Ba3CaTi2O8 (space group P-3m1) by r²SCAN => stiffness matrix element C11 119 GPa, stiffness matrix element C12 51.4 GPa, stiffness matrix element C13 47.0 GPa, stiffness matrix element C33 188 GPa, stiffness matrix element C44 24.3 GPa, stiffness matrix element C14 -10.5 GPa
lead indium protactinium bromide PbIn2PaBr8 (space group P2/m, monoclinic) by r2SCAN+rVV10 => Pa-site μ_spin magnitude (incl. SOC) 0.89 μ_B, net spin moment with SOC 0.93 μB per formula unit
lanthanum aluminum titanium oxide LaAlTiO5 (space group C2/c, monoclinic), fixed LaAlSiO5 cell by r²SCAN => mean nearest-neighbor separation 1.853 Å, average nearest-neighbor distance at the 4-coordinate Ti site 1.790 Å
LaAuSnS (space group R-3m) by r2SCAN+rVV10 => mean atomic volume 26.7 A^3/atom
Ca2CuSn6 intermetallic (space group Amm2, orthorhombic) by r²SCAN => real part ε1 of the complex permittivity for 633 nm light -6.4, imaginary part of the relative permittivity at 633 nm 23
rubidium sodium aluminum fluoride Rb2NaAl6F21 (space group C2, monoclinic), F vacancy, 4c position, (x, y, z) = (0.14, 0.72, 0.12) by DD-RSH-CAM (remark: By its imaginary polar vibration the perfect crystal would distort at 0 K, and these numbers are for the undistorted form) => charge-state transition level (+1/0) referenced to the VBM 10.97 eV, charge-state transition level (+1/0) under the CBM 3.60 eV, charge-state transition level (0/−1) referenced to the VBM 11.95 eV, charge-state transition level (0/−1) under the CBM 2.63 eV
titanium iridium selenide Ti3IrSe6 (space group R-3, rhombohedral) by r²SCAN => total DOS at the Fermi energy calculated with SOC 0.57 per eV per atom
TmAuIn intermetallic (space group P-62m, hexagonal), (11-21) face, 2 Au termination above 2 Tm by r²SCAN => work function 3.72 eV
calcium titanium sulfide CaTi8S16 (space group P-3m1, trigonal) by r2SCAN+rVV10 => unscreened plasma frequency 2.07 eV, rms band velocity at the Fermi level 2.72 ×10⁵ m/s, resistivity–mean free path product (ρλ) 32.8 ×10⁻¹⁶ Ω m², minimum plasma frequency 0.16 eV, ħω_p (max) 2.53 eV, resistivity scaling figure of merit ρλ for the best axis 21.9 ×10⁻¹⁶ Ω m²
titanium chromium gallium carbide Ti3CrGa2C2 (space group P3m1, trigonal) by r²SCAN => net magnetization 0.00 μB per atom
Y2SbO2 (space group Fmmm) by PBEsol (remark: doubtful: it relaxed to a cell whose proportions differ from the given one's by over 8%) => mean density of states in a window of roughly ±0.4 eV centred on EF 0.149 states/eV per atom
rock-salt lithium hydride by PET-OMAD-S (machine-learned potential) => mean atomic volume 7.8 A^3/atom; vs measured: volume = 8.16 Å³/atom (diffraction)
Sm2Zn17 intermetallic (space group P6_3/mmc, hexagonal) by r²SCAN => formation enthalpy -0.30 eV per atom
Y3NiIn3Si2 (space group P-62m) by r²SCAN => wavelength of the dip in reflectivity 650 nm, reflectance R(λ_dip) 47 %
CdTe(110) deposited on MgAs4(100) by r2SCAN+rVV10 with HSE06 band edges => barrier height for holes going from CdTe to MgAs4 -0.251 eV, barrier height for electrons going from MgAs4 to CdTe -0.363 eV
cesium potassium copper antimonide Cs2K3CuSb2 (space group R-3m, rhombohedral) by r2SCAN+rVV10 => mh (∥ ab) 5.2 m0, hole effective mass along the c axis 2.8 m0